Computed values

According to r2SCAN+rVV10, Be3 O4 Sr1 in P-62c, No. 190 has a volume of 10.1 Å³ per atom. Experimentally, it has a volume of 10.21 Å³/atom (diffraction).

According to LDA, hexagonal close-packed Lu (at a pressure of 1 GPa) has a density of states within about 0.2 eV of the Fermi level of 1.562 states/eV per atom and a mean Fermi velocity of 3.441 10⁵ m/s.

According to r2SCAN+rVV10, As2 B1 Cs3 in P21/c, No. 14 has a net magnetic moment of 0.00 μB per atom.

At the r2SCAN+U fit to orders, mean field level, Ca2V3O8 in C2/m shows a mean-field Curie temperature by the fit to orders of 79 K.

According to PBEsol+D3(BJ), hcp Zn in P63/mmc, No. 194 (under biaxial strain of +2.4% in the (0001) plane) (remark: doubtful) has a mean Fermi velocity of 11.93 10⁵ m/s.

According to r2SCAN+rVV10, ZnBe3I4Br4 in C2 has a density-of-states mass of the electrons of 1.81 mₑ, an electron mass in the lightest direction of 0.93 mₑ, an electron mass in the heaviest direction of 4.17 mₑ, an electrons' distance to the next band at their edge of 1.38 eV, a density-of-states mass of the holes of 7.20 mₑ and a hole mass in the lightest direction of 2.05 mₑ.

At the GGA-PBE level, Ba1 Cl3 Cs1 in P213, No. 198 shows a density of 2.85 g/cm³, an energy above competing phases of 42 meV/atom and a cohesive energy of 3.72 eV/atom.

At the HSE level, As1 O4 Sb1 in Pnma, No. 62 shows a static dielectric constant of 14.2.

According to GGA-PBEsol, the (11-20) surface of C1 Si1 in P63/mmc, No. 194 (film 5.7 angstroms in thickness) (remark: doubtful) has a density of states within about 0.4 eV of the Fermi level of 0.077 states/eV per atom.

According to PBEsol+D3, I1 Li1 Se3 in P63, No. 173 has a calculated smallest direct gap of 1.194 eV.

At the GGA-PBEsol level, O3 Ru1 Sr1 in Pnma, No. 62 (under biaxial strain of +2.4% in the (100) plane) shows a volume of 12.1 Å³ per atom. When unstrained O3 Ru1 Sr1 (Pnma) is measured, the volume is 12.08 Å³/atom (diffraction).

According to PBE+D3(BJ), quartz-type AlAsO4 has a calculated smallest direct gap of 3.845 eV.

At the MACE-MPA-0 (machine-learned potential) level, Ir6 Mo1 Si6 in P6/mmm, No. 191 shows a formation energy of -0.24 eV per atom.

According to GGA-PBE, Hf1 I4 Zr1 in P2/m, No. 10 has a density of 6.10 g/cm³, an energy above competing phases of 189 meV/atom, a cohesive energy of 3.63 eV/atom and a states at Fermi level of 0.49 per eV per atom.

According to r²SCAN, SrCaRh4As4 in P4/mmm has a density of 7.26 g/cm³, an energy above competing phases of 13 meV/atom, a cohesive energy of 4.58 eV/atom and a states at Fermi level of 0.64 per eV per atom.

At the GGA-PBEsol level, CoCuSi4 in R-3m shows a density of states within about 0.2 eV of the Fermi level of 0.275 states/eV per atom.